Calculated properties

With r2SCAN+D4, we obtain for Al2PBi (R-3m) a reflectivity R(λ = 589 nm) of 46.94 %, a real refractive index (589 nm) of 3.274, a k (589 nm) of 2.533, a real refractive index (193 nm) of 0.833 and a k (193 nm) of 2.595.

Calculations on an antimony-for-tin substitution in orthorhombic Ca2Sn with HSE06 hybrid DFT (remark: further charges may be stable) yield a trap level E_t − E_v (0/1+) of 0.39 eV and a trap depth E_c − E_t (0/1+) of 0.00 eV.

With HSE06 hybrid DFT, we obtain for In2BiSbS6 (Pmn21, #31) a volume per atom of 24.9 Å3/atom.

Calculations on Gd2LuSbO7 (Imma, #74) with r2SCAN meta-GGA yield a volume per atom of 13.4 Å3/atom.

With r2SCAN+rVV10, we obtain for Pnma TiSi(001) on F-43m ZnSe(110) a minimum distance across the interface d_min of 2.35 Å and an interfacial dipole of -0.58 eV.

Calculations on BiAs2S4 (P1, #1) (at T = 300 K) with r2SCAN+rVV10 yield a median heat-carrier MFP of 17 nm, a v_median of heat-carrying phonons of 1.5 km/s and a median relaxation time τ of the heat carriers of 10 ps.

When CdS (F-43m) is measured, the volume is 24.81 Å³/atom (diffraction). With r2SCAN meta-GGA, we obtain for rock-salt CdS a volume per atom of 20.3 Å3/atom.

Calculations on Tl3(CO3)F (P63/m, #176) with r2SCAN meta-GGA yield an electric field gradient (EFG) V_zz at thallium nuclei of -13.0 ×10²¹ V/m², a η of the EFG at Tl of 0.95, an electric field gradient (EFG) V_zz at carbon nuclei of 2.99 ×10²¹ V/m², a η of the EFG at C of 0.00, an electric field gradient (EFG) V_zz at oxygen nuclei of 11.0 ×10²¹ V/m² and a η of the EFG at O of 0.85.

Calculations on LiYTe2 (lithium yttrium telluride) (I41/amd, #141) with r2SCAN+D3(BJ)-ATM (remark: doubtful) yield a total (electronic + ionic) dielectric constant of 20.5.

With DFT (PBEsol), we obtain for Pu3Si2 (plutonium silicide) (P4/mbm, #127) a net magnetic moment μ of 3.28 μB/atom.

Calculations on Y3CuGeS7 (P63, #173) with r2SCAN meta-GGA yield a lattice dilation term of the bandgap temperature coefficient at 300 K of -0.06 meV/K, a zero-point lattice expansion (ZPLE) contribution to the band gap ZPR of -3 meV and a thermal expansion contribution to the band gap renormalization at 300 K (including zero-point expansion) of -17 meV.

With r2SCAN+rVV10, we obtain for Cs2Au2ThSe4 (cesium gold thorium selenide) (C2/m, #12) an E above hull of 59 meV per atom, an energy of cohesion of 4.15 eV per atom, a crystal density of 7.31 g/cm3 and a formation energy per atom including spin-orbit coupling of -1.217 eV per atom.

With r2SCAN meta-GGA, we obtain for Fe65B16P19 glass (at.%) (remark: a learned potential made the glass) a volumetric mass density of 6.76 g/cm3.

Calculations on the 119Sn Mössbauer effect in Ti4Ru5Sn intermetallic (P4/mmm, #123) with r2SCAN meta-GGA yield a Sn isomer shift relative to CaSnO3 or SnO2 of 1.20 mm/s, a Mössbauer quadrupole splitting of tin of 0.60 mm/s, an electric field gradient (EFG) V_zz at tin nuclei of -7.25 ×10²¹ V/m² and a η of the EFG at Sn of 0.00.

Calculations on Pd2Sn intermetallic (P63/mmc, #194) with r2SCAN meta-GGA yield an interband imaginary permittivity ε″ at 0.5 eV of 21, an interband imaginary permittivity ε″ at 0.75 eV of 8.2, an interband imaginary permittivity ε″ at 1 eV of 6.8, an interband imaginary permittivity ε″ at 1.25 eV of 11, an interband imaginary permittivity ε″ at 1.5 eV of 19 and an interband imaginary permittivity ε″ at 2 eV of 11.

Calculations on holes in KZnAs (P63/mmc) with HSE06 with spin–orbit coupling yield a thermoelectric power (TEP) at 900 K with doping of 1e+18 per cubic centimetre of 605 μV K⁻¹, a thermoelectric power (TEP) at 900 K with doping of 1e+19 per cubic centimetre of 411 μV K⁻¹, a thermoelectric power (TEP) at 900 K with doping of 1e+20 per cubic centimetre of 235 μV K⁻¹ and a thermoelectric power (TEP) at 900 K with doping of 1e+21 per cubic centimetre of 103 μV K⁻¹.